At the DFT (PBEsol) level, rock salt tantalum(IV) carbide (Fm-3m) ((001) in-plane biaxial strain of +1.6%) shows a lowest optical phonon frequency at Γ (imaginary shown as negative) of 507.5 cm-1, a c-axis resistivity due to electron-phonon scattering at 300 K of 15.00 μΩ·cm, an EPC constant λ of 0.872 and an electronic mean free path at T = 300 K of 4.029 nm. Experimentally, unstrained TaC (Fm-3m) has a resistivity of 25 μΩ cm (295 K, handbook value) and an electron–phonon coupling constant of 0.62.
According to DFT (PBE), cubic sodium metatantalate (under uniaxial strain of +3% in the [001] direction, other dimensions fixed) has a lowest optical phonon frequency at Γ (imaginary shown as negative) of -197.7 cm-1.
According to PBE+D3(BJ), CdCl2 (R-3m) has a lowest optical phonon frequency at Γ (imaginary shown as negative) of 127.3 cm-1, a mean κ_lat (T = 300 K) of 2.300 W/m·K, a phonon thermal conductivity perpendicular to the c-axis at 300 K of 3.003 W/m·K, a κL,c(300 K) of 0.894 W/m·K and an isotropic average of the lattice thermal conductivity tensor at 300 K in the absence of isotopic disorder of 2.315 W/m·K.
At the PET-OMat-S (machine-learned potential) level, α-Sn (Fd-3m) (+2% uniaxial strain along [111], other dimensions held) shows a lowest optical phonon frequency at Γ (imaginary shown as negative) of 172.5 cm-1.